r2SCAN+U gives NiSbF₅ in P1̄ a specific heat at constant volume at 298 K of 0.542 kJ/(kg K). r2SCANh predicts that TlGaO₂ in Ima2 has a low-frequency dielectric constant of 21. HSE06 hybrid DFT gives TlGaF₆ in R3̄ (+3% biaxial strain in the (0001) plane) an effective mass of electrons of 0.52 m0. r2SCAN meta-GGA predicts that Li4Am(BO3)2 in P42/mnm has a density of states effective mass for electrons of 4.5 m0, a N_C (300 K) of 2.4e+20 cm⁻³, an energy offset of the next same-spin conduction band of 0.00 eV, an E_CBM(opposite spin) − E_CBM of 0.78 eV, a hole density-of-states effective mass of 29 m0 and an effective density of states for holes at T = 300 K of 3.8e+21 cm⁻³. r2SCAN+rVV10 predicts that wolframite-type MgWO₄ in P2/c (-0.8% biaxial strain in the (001) plane) has a theoretical minimum direct band gap of 3.900 eV. In experiments on unstrained MgWO4 (P2/c), the band gap is 4.95 eV (77 K, excitation threshold of thermally stimulated luminescence). r2SCAN meta-GGA predicts that wurtzite ZnO in P6₃mc has a temperature derivative of the conduction band minimum energy at 300 K without thermal expansion of -0.18 meV/K, a zero-point renormalization of the conduction band minimum at fixed lattice parameters of -77 meV and a CB edge energy shift ΔE_c at 300 K excluding lattice expansion of -109 meV. r2SCAN with HSE06 band edges predicts that Al on Hf's site in MgHfN2 in I41/amd (in the growth that favours it most) has a formation energy in the +1 charge state with the Fermi level at the valence band maximum of 3.37 eV, a formation energy in the 0 charge state with the Fermi level at the valence band maximum of 2.75 eV and a formation energy in the -1 charge state with the Fermi level at the valence band maximum of 2.76 eV. r2SCAN meta-GGA predicts that NiRuPt2 in Pmmm has a ruthenium electric field gradient (V_zz) of 1.93 ×10²¹ V/m². rev-vdW-DF2 predicts that PbSn₄SeTe₄ in I4/mmm has a theoretical E_gap of 0.0 eV. r2SCAN meta-GGA gives a (10-10) film of Sr₃PdSn₃Bi₂ (about 14 Å thick (on the ordered crystal's own axes), with Ba for the outermost Sr) a theoretical E_gap of 0.0 eV. r2SCAN meta-GGA gives melt-quenched amorphous Zr₅₀N₄₀W₁₀ (remark: a learned potential made the glass; some cells are partly ordered) a volumetric mass density of 7.65 g/cm3. r2SCAN+rVV10 gives RbCl₄F in C2/c an effective mass of electrons of 1.30 m0. r2SCAN meta-GGA gives V₆Si₅ in Ibam an imaginary part of the interband dielectric function at 3 eV of 13 and an imaginary part of the interband dielectric function at 5 eV of 9.1. r2SCAN meta-GGA gives CdSeO4 in Pmn21 an effective mass of electrons of 0.36 m0. r2SCAN+rVV10 predicts that NaBiO₃(0001) covered by In(101) has a shortest interfacial contact distance of 2.11 Å and an interfacial dipole of 0.09 eV. r2SCAN+U predicts that BaCoPaO₅ in C2/c has a magnetization M of 0.0 μ_B/atom.